r2SCAN+rVV10 run on rhombohedral Se2 Sn1 Zr1 [R3̄m, no. 166] finished: energy above hull (E_hull) = 142 meV/atom, cohesive energy = 4.75 eV per atom, density of states at the Fermi energy = 0.49 per eV per atom, bare electronic specific heat coefficient γ = 4.60 mJ/(mol K²), crystallographic density D_x = 5.78 g cm⁻³, formation enthalpy with spin-orbit coupling = -1.033 eV per atom
r2SCAN run on orthorhombic Ca5 Mg6 Sr1 [Cmmm, no. 65] finished: energy above hull (E_hull) = 31 meV/atom, cohesive energy = 1.94 eV per atom, density of states at the Fermi energy = 0.79 per eV per atom, bare electronic specific heat coefficient γ = 22.3 mJ/(mol K²), crystallographic density D_x = 1.86 g cm⁻³
r2SCAN run on monoclinic Bi1 Cu6 S6 [Cm, no. 8] finished: energy above hull (E_hull) = 56 meV/atom, cohesive energy = 3.58 eV per atom, density of states at the Fermi energy = 0.58 per eV per atom, bare electronic specific heat coefficient γ = 17.9 mJ/(mol K²), crystallographic density D_x = 5.41 g cm⁻³, formation enthalpy with spin-orbit coupling = -0.222 eV per atom
r2SCAN run on tetragonal Co5 Ga4 Zn1 [P4/mmm, no. 123] finished: energy above hull (E_hull) = 19 meV/atom, cohesive energy = 3.79 eV per atom, density of states at the Fermi energy = 0.28 per eV per atom, bare electronic specific heat coefficient γ = 6.7 mJ/(mol K²), crystallographic density D_x = 9.07 g cm⁻³
r2SCAN run on Y2Pd4AlSn [P-3m1] finished: energy above hull (E_hull) = 43 meV/atom, cohesive energy = 4.86 eV per atom, density of states at the Fermi energy = 0.57 per eV per atom, bare electronic specific heat coefficient γ = 10.80 mJ/(mol K²), crystallographic density D_x = 7.98 g cm⁻³, formation enthalpy with spin-orbit coupling = -0.921 eV per atom
r2SCAN run on hexagonal Cu6 Ga1 Pd1 [P6̄m2, no. 187] finished: energy above hull (E_hull) = 65 meV/atom, cohesive energy = 3.89 eV per atom, density of states at the Fermi energy = 0.28 per eV per atom, bare electronic specific heat coefficient γ = 5.28 mJ/(mol K²), crystallographic density D_x = 9.42 g cm⁻³
r2SCAN run on orthorhombic Ir3 Nb2 Ru1 [Cmmm, no. 65] finished: energy above hull (E_hull) = 0.0 meV/atom, cohesive energy = 7.35 eV per atom, density of states at the Fermi energy = 0.41 per eV per atom, bare electronic specific heat coefficient γ = 5.82 mJ/(mol K²), crystallographic density D_x = 15.78 g cm⁻³, formation enthalpy with spin-orbit coupling = -0.592 eV per atom
r2SCAN run on tetragonal Ba2 Pd1 Rh3 Sn4 [P4̄m2, no. 115] finished: energy above hull (E_hull) = 31 meV/atom, cohesive energy = 4.41 eV per atom, density of states at the Fermi energy = 0.71 per eV per atom, bare electronic specific heat coefficient γ = 16.7 mJ/(mol K²), crystallographic density D_x = 8.17 g cm⁻³, formation enthalpy with spin-orbit coupling = -0.652 eV per atom
r2SCAN run on rhombohedral Te1 Y2 Zn2 [R3̄m, no. 166] finished: energy above hull (E_hull) = 5 meV/atom, cohesive energy = 3.59 eV per atom, density of states at the Fermi energy = 0.77 per eV per atom, bare electronic specific heat coefficient γ = 9.05 mJ/(mol K²), crystallographic density D_x = 5.98 g cm⁻³, formation enthalpy with spin-orbit coupling = -0.894 eV per atom
r2SCAN run on CeNi2Sn2 [I4/mmm] finished: energy above hull (E_hull) = 64 meV/atom, cohesive energy = 4.44 eV per atom, density of states at the Fermi energy = 0.79 per eV per atom, bare electronic specific heat coefficient γ = 9.30 mJ/(mol K²), crystallographic density D_x = 8.05 g cm⁻³, formation enthalpy with spin-orbit coupling = -0.476 eV per atom; vs observed: CeNi2Sn2 (CaBe2Ge2 type, P4/nmm): Sommerfeld coefficient 250 mJ/(mol K²) (heat capacity)
r2SCAN run on tetragonal Au1 La2 Rh3 Sn4 [P4̄m2, no. 115] finished: energy above hull (E_hull) = 33 meV/atom, cohesive energy = 4.83 eV per atom, density of states at the Fermi energy = 0.66 per eV per atom, bare electronic specific heat coefficient γ = 15.5 mJ/(mol K²), crystallographic density D_x = 9.30 g cm⁻³, formation enthalpy with spin-orbit coupling = -0.764 eV per atom
r2SCAN run on tetragonal Cr1 Cu1 Fe1 Se4 [P4₁22, no. 91] finished: energy above hull (E_hull) = 41 meV/atom, cohesive energy = 3.66 eV per atom, density of states at the Fermi energy = 0.21 per eV per atom, bare electronic specific heat coefficient γ = 3.50 mJ/(mol K²), crystallographic density D_x = 5.94 g cm⁻³
r2SCAN run on monoclinic Co1 Ru1 S4 [P2₁/c, no. 14] finished: energy above hull (E_hull) = 15 meV/atom, cohesive energy = 4.37 eV per atom, density of states at the Fermi energy = 0.18 per eV per atom, bare electronic specific heat coefficient γ = 2.58 mJ/(mol K²), crystallographic density D_x = 5.47 g cm⁻³
r2SCAN run on hexagonal Mg2 Pt3 Y3 [P6₃/mcm, no. 193] finished: energy above hull (E_hull) = 39 meV/atom, cohesive energy = 5.16 eV per atom, density of states at the Fermi energy = 0.67 per eV per atom, bare electronic specific heat coefficient γ = 12.56 mJ/(mol K²), crystallographic density D_x = 8.61 g cm⁻³, formation enthalpy with spin-orbit coupling = -1.038 eV per atom
r2SCAN run on orthorhombic Ge1 N1 Ni2 Sr2 [Immm, no. 71] finished: energy above hull (E_hull) = 6 meV/atom, cohesive energy = 4.19 eV per atom, density of states at the Fermi energy = 0.49 per eV per atom, bare electronic specific heat coefficient γ = 6.96 mJ/(mol K²), crystallographic density D_x = 5.48 g cm⁻³
r2SCAN run on tetragonal Ti5 V1 Zn4 [P4/mmm, no. 123] finished: energy above hull (E_hull) = 16 meV/atom, cohesive energy = 3.60 eV per atom, density of states at the Fermi energy = 0.42 per eV per atom, bare electronic specific heat coefficient γ = 9.9 mJ/(mol K²), crystallographic density D_x = 5.95 g cm⁻³
r2SCAN+rVV10 run on NbSe2 [P-6m2] finished: energy above hull (E_hull) = 30 meV/atom, cohesive energy = 5.04 eV per atom, density of states at the Fermi energy = 0.28 per eV per atom, bare electronic specific heat coefficient γ = 2.01 mJ/(mol K²), crystallographic density D_x = 5.68 g cm⁻³; vs observed: NbSe2 (2H, P63/mmc): density 6.3 g/cm³; NbSe2 (P63/mmc): Sommerfeld coefficient 19.08 mJ/(mol K²) (from 0.6 to 10 K, by relaxation calorimetry, on a single crystal)
r2SCAN run on cubic Ga1 Mn2 V1 [Fm3̄m, no. 225] finished: energy above hull (E_hull) = 0.0 meV/atom, cohesive energy = 3.80 eV per atom, density of states at the Fermi energy = 0.49 per eV per atom, bare electronic specific heat coefficient γ = 4.64 mJ/(mol K²), crystallographic density D_x = 6.91 g cm⁻³
r2SCAN run on NiCu3 [R-3m] finished: energy above hull (E_hull) = 68 meV/atom, cohesive energy = 4.02 eV per atom, density of states at the Fermi energy = 0.47 per eV per atom, bare electronic specific heat coefficient γ = 4.40 mJ/(mol K²), crystallographic density D_x = 9.27 g cm⁻³
r2SCAN run on orthorhombic Fe1 Ni5 [Cmmm, no. 65] finished: energy above hull (E_hull) = 3 meV/atom, cohesive energy = 4.74 eV per atom, density of states at the Fermi energy = 0.61 per eV per atom, bare electronic specific heat coefficient γ = 8.70 mJ/(mol K²), crystallographic density D_x = 9.01 g cm⁻³
r2SCAN run on monoclinic F3 Pu2 Te1 [C2/m, no. 12] finished: energy above hull (E_hull) = 37 meV/atom, cohesive energy = 5.15 eV per atom, density of states at the Fermi energy = 0.55 per eV per atom, bare electronic specific heat coefficient γ = 7.86 mJ/(mol K²), crystallographic density D_x = 9.60 g cm⁻³, formation enthalpy with spin-orbit coupling = -3.185 eV per atom
r2SCAN run on SrMg2Pt4Ge4 [I-42m] finished: energy above hull (E_hull) = 36 meV/atom, cohesive energy = 4.66 eV per atom, density of states at the Fermi energy = 0.32 per eV per atom, bare electronic specific heat coefficient γ = 8.4 mJ/(mol K²), crystallographic density D_x = 9.31 g cm⁻³, formation enthalpy with spin-orbit coupling = -0.692 eV per atom
r2SCAN run on La2Pt4CuGa3 [P-4m2] finished: energy above hull (E_hull) = 14 meV/atom, cohesive energy = 5.28 eV per atom, density of states at the Fermi energy = 0.45 per eV per atom, bare electronic specific heat coefficient γ = 10.6 mJ/(mol K²), crystallographic density D_x = 11.56 g cm⁻³, formation enthalpy with spin-orbit coupling = -0.960 eV per atom
r2SCAN run on monoclinic Ca1 La1 Y4 [C2/m, no. 12] finished: energy above hull (E_hull) = 48 meV/atom, cohesive energy = 3.70 eV per atom, density of states at the Fermi energy = 0.94 per eV per atom, bare electronic specific heat coefficient γ = 13.26 mJ/(mol K²), crystallographic density D_x = 4.18 g cm⁻³
r2SCAN run on monoclinic Pt2 Zn1 [P2/m, no. 10] finished: energy above hull (E_hull) = 0.0 meV/atom, cohesive energy = 4.73 eV per atom, density of states at the Fermi energy = 0.48 per eV per atom, bare electronic specific heat coefficient γ = 3.36 mJ/(mol K²), crystallographic density D_x = 17.31 g cm⁻³, formation enthalpy with spin-orbit coupling = -0.427 eV per atom
r2SCAN+U run on rhombohedral Ag2 Ni1 O2 [R3̄m, no. 166] finished: energy above hull (E_hull) = 32 meV/atom, density of states at the Fermi energy = 0.29 per eV per atom, bare electronic specific heat coefficient γ = 3.40 mJ/(mol K²), crystallographic density D_x = 8.55 g cm⁻³; vs observed: Ag2 Ni1 O2 (C2/m): Sommerfeld coefficient 18.8 mJ/(mol K²) (below 11 K, by heat-relaxation calorimetry, on a powder)
r2SCAN run on tetragonal Pt1 Y5 Zn4 [P4/mmm, no. 123] finished: energy above hull (E_hull) = 15 meV/atom, cohesive energy = 3.79 eV per atom, density of states at the Fermi energy = 0.76 per eV per atom, bare electronic specific heat coefficient γ = 17.9 mJ/(mol K²), crystallographic density D_x = 6.71 g cm⁻³, formation enthalpy with spin-orbit coupling = -0.569 eV per atom
r2SCAN run on orthorhombic Ni1 Sc1 Zn1 [Cmcm, no. 63] finished: energy above hull (E_hull) = 0.0 meV/atom, cohesive energy = 3.86 eV per atom, density of states at the Fermi energy = 0.57 per eV per atom, bare electronic specific heat coefficient γ = 4.05 mJ/(mol K²), crystallographic density D_x = 6.13 g cm⁻³
r2SCAN run on tetragonal In3 Sc12 Ti1 [P4/mmm, no. 123] finished: energy above hull (E_hull) = 49 meV/atom, cohesive energy = 4.00 eV per atom, density of states at the Fermi energy = 0.68 per eV per atom, bare electronic specific heat coefficient γ = 25.6 mJ/(mol K²), crystallographic density D_x = 4.18 g cm⁻³
r2SCAN run on cubic Bi2 Rh3 S2 [I2₁3, no. 199] finished: energy above hull (E_hull) = 24 meV/atom, cohesive energy = 4.24 eV per atom, density of states at the Fermi energy = 0.57 per eV per atom, bare electronic specific heat coefficient γ = 9.38 mJ/(mol K²), crystallographic density D_x = 9.33 g cm⁻³, formation enthalpy with spin-orbit coupling = -0.358 eV per atom
r2SCAN run on Ti6NbZn [P4/mmm] finished: energy above hull (E_hull) = 69 meV/atom, cohesive energy = 4.50 eV per atom, density of states at the Fermi energy = 1.15 per eV per atom, bare electronic specific heat coefficient γ = 21.68 mJ/(mol K²), crystallographic density D_x = 5.45 g cm⁻³
r2SCAN run on tetragonal ordered Mg₀.₅Zn₂.₅Hf₂ [P4/mmm, no. 123] finished: energy above hull (E_hull) = 48 meV/atom, cohesive energy = 3.64 eV per atom, density of states at the Fermi energy = 0.35 per eV per atom, bare electronic specific heat coefficient γ = 4.10 mJ/(mol K²), crystallographic density D_x = 10.06 g cm⁻³, formation enthalpy with spin-orbit coupling = -0.187 eV per atom